Computed values

| formula | symmetry | case | method | remark | result | measured |
|---|---|---|---|---|---|---|
| Sc<sub>3</sub>AuC | No. 174 | - | DFT (r2SCAN) | - | formation enthalpy -0.68 eV atom⁻¹ | - |
| Ga(010) on a ZrO<sub>2</sub>(−111) (baddeleyite type) substrate | - | - | r2SCAN+rVV10 | this method failed a lab check: a work of adhesion's change between two substrates | ideal work of separation (W<sub>sep</sub>) 0.91 J/m²; work of adhesion (limited to the metal's work of cohesion) 0.91 J/m²; θ<sub>c</sub> 108 ° | - |
| La<sub>10</sub>C<sub>2</sub>O<sub>3</sub>N<sub>5</sub> | No. 12 | - | r2SCAN+rVV10 | - | ρ 6.87 g/cm^3; energy relative to competing phases 49 meV atom⁻¹; cohesive energy E<sub>c</sub> 6.32 eV atom⁻¹; DOS at E<sub>F</sub> 0.13 per eV per atom | - |
| ordered Ge<sub>0.25</sub>Si<sub>0.75</sub> | No. 166 | (0001) face | DFT (r2SCAN) | - | specific surface energy 1.54 J/m² | - |
| layered perovskite Sr<sub>2</sub>MoO<sub>4</sub> | No. 139 | (101) face, terminated by half a plane of O, with Sr beneath | DFT (r2SCAN) | - | work function 2.69 eV | - |
| C<sub>7</sub>H<sub>2</sub>Ag<sub>2</sub>O<sub>6</sub> | No. 15 | mobile holes (h⁺) | r2SCAN+SOC | - | peak relaxation-time-normalized power factor at 300 K 4.6 ×10¹⁰ W/(m K² s); peak relaxation-time-normalized power factor at 600 K 8.4 ×10¹⁰ W/(m K² s); peak relaxation-time-normalized power factor at 900 K 9.8 ×10¹⁰ W/(m K² s) | - |
| ZnBaTe2O7 | Ama2, No. 40 | H_i | r2SCAN with HSE06 band edges | - | number of unpaired electrons (q = +1) 0.00; number of unpaired electrons (q = 0) 1; number of unpaired electrons (q = -1) 0.00 | - |
| AlBP<sub>2</sub> | No. 115 | -0.5% (001) biaxial strain | PET-OMAD-S (machine-learned potential) | - | κ<sub>l</sub>,avg (300 K) 96.96 W m-1 K-1; κ<sub>L</sub> (⊥ c, 300 K) 105.6 W m-1 K-1; c-axis component of the lattice thermal conductivity tensor at 300 K 79.70 W m-1 K-1; isotropic average of the lattice thermal conductivity tensor at 300 K in the absence of isotopic disorder 98.36 W m-1 K-1 | - |
| Cu<sub>3</sub>VS<sub>3</sub>Se | No. 160 | - | hybrid DFT (HSE06) | - | lowest Γ-point phonon frequency excluding acoustic modes (imaginary reported as negative) 81.80 cm-1 | - |
| CaLa<sub>5</sub>Sn<sub>3</sub> | No. 193 | - | DFT (r2SCAN) | - | average Bader charge of Ca 1.19 e; average Bader charge of La 0.96 e; average Bader charge of Sn -1.99 e | - |
| Cs<sub>2</sub>VI<sub>4</sub>Br<sub>2</sub> | No. 2 | - | r2SCAN+U+rVV10 | - | net magnetization 0.11 μB/atom | - |
| Sb<sub>2</sub>Te<sub>2</sub>S | No. 166 | - | r2SCAN+rVV10 shifted to the HSE06 gap | - | refractive index n (λ → ∞) 5.01; high-frequency relative permittivity 25.1; n(589 nm) 5.72; long-wavelength birefringence 0.608; optical anisotropy Δn (589 nm) 0.126; photon energy at which the direct absorption coefficient reaches 1 μm⁻¹ 0.84 eV | - |
| YMoSe<sub>3</sub> | No. 12 | - | DFT (r2SCAN) | - | ρ 6.36 g/cm^3; energy relative to competing phases 97 meV atom⁻¹; cohesive energy E<sub>c</sub> 4.81 eV atom⁻¹ | - |
| Cd<sub>4</sub>OF<sub>6</sub> | No. 137 | mobile holes (h⁺) | HSE06+SOC | The holes are so heavy that they may hop rather than move in bands, which the calculation assumes | Seebeck coefficient S at T = 300 K and doping concentration 1e+18 cm⁻³ 790 μV K⁻¹; Seebeck coefficient S at T = 300 K and doping concentration 1e+19 cm⁻³ 591 μV K⁻¹; Seebeck coefficient S at T = 300 K and doping concentration 1e+20 cm⁻³ 393 μV K⁻¹; Seebeck coefficient S at T = 300 K and doping concentration 1e+21 cm⁻³ 196 μV K⁻¹ | - |
| In2Al5GaTe4S4 | Cm | +2.4% biaxial strain in the (100) plane | HSE06+D3 | - | theoretical band gap 0.91 eV | - |
| LiMnCrO<sub>4</sub> | No. 74 | - | hybrid DFT (HSE06) | - | magnitude of the largest Mn magnetic moment within atomic spheres 2.67 Bohr magnetons; magnitude of the largest Cr magnetic moment within atomic spheres 2.42 Bohr magnetons | - |
| KCd(CO<sub>3</sub>)F | No. 188 | CB electrons | r2SCAN+SOC | - | peak relaxation-time-normalized power factor at 300 K 3.1 ×10¹⁰ W/(m K² s); peak relaxation-time-normalized power factor at 600 K 8.8 ×10¹⁰ W/(m K² s); peak relaxation-time-normalized power factor at 900 K 16 ×10¹⁰ W/(m K² s) | - |
| ZnCd<sub>5</sub>S<sub>4</sub>Se<sub>2</sub> | No. 8 | - | DFT-PBEsol | - | average volume per atom 24.8 Å3/atom | - |
| Rh<sub>7</sub>Sb | No. 225 | - | DFT (r2SCAN) | - | L* (CIELAB colour) 89; CIELAB a* -1; CIELAB b* 6; C* (CIELAB color) 6 | - |
| PbV<sub>2</sub>O<sub>6</sub> | No. 12 | - | r2SCAN+U | - | K<sub>0</sub> 30 GPa | PbV2O6 (Pnma): bulk modulus = 86.1 GPa (synchrotron powder X-ray diffraction under pressure in neon) |
| Sc<sub>6</sub>N<sub>2</sub>S | No. 12 | - | DFT (r2SCAN) | - | second-order elastic constant C<sub>44</sub> 41.4 GPa; second-order elastic constant C<sub>55</sub> 70.7 GPa; second-order elastic constant C<sub>66</sub> 57.3 GPa; second-order elastic constant C<sub>15</sub> -10.9 GPa; second-order elastic constant C<sub>25</sub> 11.0 GPa; second-order elastic constant C<sub>35</sub> 24.1 GPa | - |
| LaYRu<sub>2</sub>Co<sub>2</sub>B<sub>4</sub> | No. 21 | ε_[100] = +1.5%, uniaxial | r2SCAN+SOC | - | DOS near E<sub>F</sub> (about ±0.2 eV) 0.235 states/eV per atom; strain energy E<sub>s</sub> 2.877 meV atom⁻¹; uniaxial normal stress (compression negative) 4.409 GPa | - |
| C<sub>14</sub>H<sub>18</sub>Br<sub>2</sub>HgN<sub>2</sub> | No. 2 | - | r2SCAN+rVV10 | - | nearest-neighbour bond length d(H–C) 1.09 Å; nearest-neighbour bond length d(N–C) 1.33 Å; smallest carbon–carbon separation d<sub>min</sub> 1.39 Å; nearest-neighbour bond length d(N–Hg) 2.41 Å; nearest-neighbour bond length d(Hg–Br) 2.51 Å | - |
| thortveitite (Sc2Si2O7) | C2/m | - | DFT (r2SCAN) | - | ε(0) 9.8 | - |